Eu3In2P4 (Pnnm) by r2SCAN+rVV10 -> bulk over shear modulus 1.52, longitudinal sound speed 4.09 km/s, transverse sound speed 2.42 km/s, mean sound speed 2.68 km/s, Debye temperature 274 K, minimum lattice thermal conductivity 0.59 W/(m K)
HfGeO4 (Cmmm), at 20 GPa by MS2 -> calculated band gap 2.29 eV
MnCl4 (P2/c) by HSE06 -> sizes of the largest moments within atomic spheres (Mn) 3.07 μB
wurtzite MgTe (P63mc, No. 186), under uniaxial strain of -2% in the [11-20] direction by r2SCAN -> lattice constant a 4.584 Å, lattice constant c 7.489 Å, density 3.757 g/cm³, mean distance to the nearest neighbour 2.788 Å, shortest distance from Mg to its first shell of neighbours 2.788 Å, longest distance from Mg to its first shell of neighbours 2.802 Å; vs observed: unstrained MgTe (P63mc): a = 4.54, c = 7.395 Å; unstrained MgTe (wurtzite, P63mc): density = 3.85 g/cm³